Calculated properties

formula & symmetry & system & method & volume per atom [Å3/atom] & measured \\
\hline
rhombohedral Pb4 Se5 Sn1 & R-3m, #166 & P = 4.5 GPa & GFN1-xTB (tight binding) & 24 & - \\
monoclinic Ga2 In3 Ni4 & C2/m, #12 & - & r2SCAN & 16 & - \\
rhombohedral Al1 B4 N5 & R3m, #160 & -1% equibiaxial strain in (0001) & GFN1-xTB (tight binding) & 7 & - \\
tetragonal Mo3 Nb2 Ta1 & P4/mmm, #123 & - & r2SCAN & 17 & - \\
tetragonal Au1 Cu1 Se4 Si1 Zn1 & I-4, #82 & - & HSE06 & 23 & - \\
tetragonal Co1 Pt2 Zn1 & P4/mmm, #123 & - & r2SCAN & 14 & - \\
rhombohedral InF3 (indium trifluoride) & R-3c, #167 & - & r2SCAN & 15 & volume = 15.19 Å³/atom (diffraction) \\
monoclinic Mn3 N1 Zn1 & P21/m, #11 & - & r2SCAN & 12 & Mn3 N1 Zn1 (Pm-3m): volume = 11.88 Å³/atom (diffraction) \\
orthorhombic Cs1 S4 Ta2 & Pnnm, #58 & - & r2SCAN+rVV10 & 24 & - \\
hexagonal Ga3 Lu2 O9 Sc1 & P63cm, #185 & - & r2SCAN & 11 & - \\
rhombohedral Al1 Ga3 P2 Sb2 & R3m, #160 & uniaxial strain ∥ [11-20]: -2.4% & r2SCAN & 24 & - \\
orthorhombic Ba2 Bi3 Mg1 & Pnma, #62 & - & r2SCAN+rVV10 & 37 & - \\
CaGdPt2 & P4/mmm & - & r2SCAN & 21 & - \\
post-perovskite NaIrO3 & - & - & r2SCAN & 11 & - \\
hcp palladium & - & - & SG4 & 15 & Pd (Fm-3m): volume = 14.71 Å³/atom (diffraction) \\
rhombohedral As3 Ga3 In2 Sb2 & R3m, #160 & - & r2SCAN & 28 & - \\